Calculated properties

* Hf2 Ir1 Ti3 (R-3m, rhombohedral): SevenNet-0 (machine-learned potential) single-crystal elastic constant C44 24.59 GPa, ν_H 0.441, speed of sound (longitudinal, polycrystalline) 3.970 km/s, transverse sound velocity v_t of the polycrystalline aggregate 1.286 km/s, elastic Debye temperature θ_D 165.6 K
* Cu1 Y3 Zn2 (P-3m1, trigonal): PET-OMAD-S (machine-learned potential) (remark: without LO-TO splitting) highest phonon wavenumber at q = 0 (without LO–TO splitting) 161 cm^-1
* Cu3 P7 Sn1 (P21/m, monoclinic): DFT (r2SCAN) occupation n_3d per Cu atom 9.7, copper 3d band centre (filled states only, valence band top at zero) -3.05 eV, occupation n_5s per Sn atom 1.5, tin 5s band centre (filled states only, valence band top at zero) -7.49 eV, occupation n_5p per Sn atom 2.5, tin 5p band centre (filled states only, valence band top at zero) -3.82 eV
* S4 Sc1 Ta1 (P2/m, monoclinic), n-type carriers: HSE06 + spin-orbit coupling thermopower at 300 K for a doping level of 1e+18 cm⁻³ -522 μV/K, thermopower at 300 K for a doping level of 1e+19 cm⁻³ -329 μV/K, thermopower at 300 K for a doping level of 1e+20 cm⁻³ -169 μV/K, thermopower at 300 K for a doping level of 1e+21 cm⁻³ -44 μV/K
* Cr2 Na2 Se6 Ta1 (C2/m, monoclinic): DFT (r2SCAN) N_v at 300 K 1.3e+20 per cm³, splitting between the top valence band and the next same-spin band 0.80 eV, energy separation between the spin-up and spin-down valence-band maxima 0.88 eV
* Ba2ZrO4(001)/SrBi2O4(100) heterojunction: r2SCAN+rVV10 with HSE06 band edges VBM of Ba2ZrO4 relative to SrBi2O4 0.335 eV, CBM of Ba2ZrO4 relative to SrBi2O4 1.41 eV
* S9 Sb8 Se3 (P-1, triclinic), Se on the Sb site (Se_Sb), Wyckoff 2i, x = 0.36, y = 0.17, z = 0.47, growth conditions giving the defect its lowest formation energy: r2SCAN+rVV10 with HSE06 band edges E_form (E_F at midgap) 0.47 eV
* MgHf4InN2 (P-6m2): DFT (r2SCAN) occupation n_2p per N atom 4.0, DOS-weighted average of E − E_F over occupied N 2p states -5.87 eV
* InP(110)/cubic CdS(110) heterojunction: r2SCAN+rVV10 with dielectric-dependent hybrid r2SCAN band edges VBM of InP relative to CdS 1.12 eV; vs observed: the interface of InP with CdS: valence band offset = 0.77 eV (InP's edge is the higher, (110) face, crystalline CdS on InP(110), photoemission)
* Ag5 F12 Mg3 (P-62m, hexagonal): DFT (r2SCAN) DOS at E_F 0.42 per eV per atom
* Ba1 Cd1 Ga3 (I-4m2, tetragonal): DFT (r2SCAN) B_0 50 GPa
* RbTaN2 (I-42d): DFT (r2SCAN) calculated minimum direct band gap 2.88 eV; vs observed: RbTaN2 (Pbca): band gap = 2.5 eV (powder, diffuse reflectance)
* Sr3Cu2Cd2Sb4 (P-3m1): r2SCAN+rVV10 occupation n_3d per Cu atom 9.9, copper 3d band centre (filled states only, valence band top at zero) -3.09 eV, occupation n_4d per Cd atom 10, cadmium 4d band centre (filled states only, valence band top at zero) -9.58 eV, occupation n_5s per Sb atom 1.8, antimony 5s band centre (filled states only, valence band top at zero) -9.78 eV
* YGa3N4 (Pmm2): DFT-PBEsol low-frequency dielectric constant 12
* Al3 Nb1 Ni4 (R-3m, rhombohedral): DFT (r2SCAN) absorptive part ε_2 of the interband dielectric function averaged from 800 to 2500 nm 31
* Cu1 F5 Mo1 (P-1, triclinic): r2SCAN+U ρ 4.52 g/cc, formation energy with respect to competing phases 39 meV per atom
* Y3Ag3Al8 (Immm): DFT (r2SCAN) unscreened plasma energy of the conduction electrons 2.57 eV, minimum Drude plasma frequency over polarization directions 2.18 eV, lowest plasmon energy 13.97 eV, −Re(ε)/Im(ε) at a wavelength of 633 nm 0.02, α_s (opaque sample) 39 %, fraction of daylight transmitted by a 10-nm-thick film 17 %
* monoclinic Sc2O3, T = 300 K: DFT (r2SCAN) cubic-to-harmonic force ratio in percent at classical thermal displacements 13, percentage contribution of four-phonon processes to the scattering of heat-carrying phonons 9, Wigner coherence term as a percentage of total κ_L 14
* Hf1 Mg1 N3 Sc1 (P3112, trigonal), neutral N vacancy (V_N): DFT (r2SCAN) ΔM_tot per vacancy 0.00 Bohr magnetons
* Bi2 P1 Pt6 (C2/m, monoclinic): DFT (r2SCAN) L* 80, CIELAB a* (+ red, − green) 0.00, b* (CIELAB color) 0.00, colour coordinate C* (CIELAB) 0.00
* Ba2 Pd3 Si1 Zn4 (C222, orthorhombic): OFR2 density of electronic states g(E) within roughly 0.2 eV on either side of the Fermi level 0.363 states/eV per atom
* O9 Si3 Sr1 Ti1 (P-6c2, hexagonal): DFT (r2SCAN) Sr-site V_zz 7.58 ×10²¹ V/m², Sr quadrupolar asymmetry parameter η_Q 0.00, absolute value of eQV_zz/h at the strontium nucleus 55.9 MHz, highest-frequency Sr NQR line 9.32 MHz, Ti-site V_zz -0.088 ×10²¹ V/m², Ti quadrupolar asymmetry parameter η_Q 0.00
* Rb2KYCl6 (P21/c): r2SCAN+rVV10 energy separation between the two highest valence bands 0.00 eV
* Au1 Na1 Po1 (Pnma, orthorhombic): r2SCAN+rVV10 closest Au–Po contact distance 2.74 Å, closest Na–Au contact distance 3.15 Å
* Au2 Cu3 (I4/mmm, tetragonal): DFT-PBEsol lowest ω_opt(Γ) (< 0 if imaginary) 83.47 cm^-1
* O8 V3 Zn1 (Iba2, orthorhombic), T = 600 K: r2SCAN+U lattice thermal conductivity along the a axis 1.4 W/(m·K), κ_L,b 1.5 W/(m·K), lattice thermal conductivity κ_l in the c direction 1.6 W/(m·K)
* a-MgSrO2/GaN heterojunction: r2SCAN with hybrid band edges (remark: a learned potential made the glass) valence band offset (barrier for holes) 0.714 eV
* Bi1 Li1 O6 Si2 (C2/c, monoclinic): DFT (r2SCAN) cell volume per atom 12 Å^3/atom
* Ag2 Pd3 Se2 (C2/m, monoclinic): DFT (r2SCAN) volume-normalized absorption cross section of a small nanosphere in water (400–700 nm) 21 μm²/μm³, volume-normalized absorption cross section of a small nanosphere in water (700–1350 nm) 6.3 μm²/μm³
* Hg1 Ir3 V2 (P4/mmm, tetragonal): DFT (r2SCAN) density of electronic states g(E) within roughly 0.2 eV on either side of the Fermi level 0.912 states/eV per atom
* Mn1 O6 Pd1 Ru1 (C2/c, monoclinic): r2SCAN+U shifted to the HSE06 gap principal index of refraction at λ = 589 nm with vibration direction 24° from c 3.49, n_b(589 nm) 3.91, n(589 nm) at 28° from the a axis 3.90
* VMoO5 (Cm), at 600 K: r2SCAN+U lattice thermal conductivity along the a axis within a single 100 nm grain 2.2 W/(m·K), single-grain lattice thermal conductivity κ_l (b axis, 100 nm grain) 5.3 W/(m·K), intragrain lattice thermal conductivity along c for a grain size of 100 nm 2.4 W/(m·K)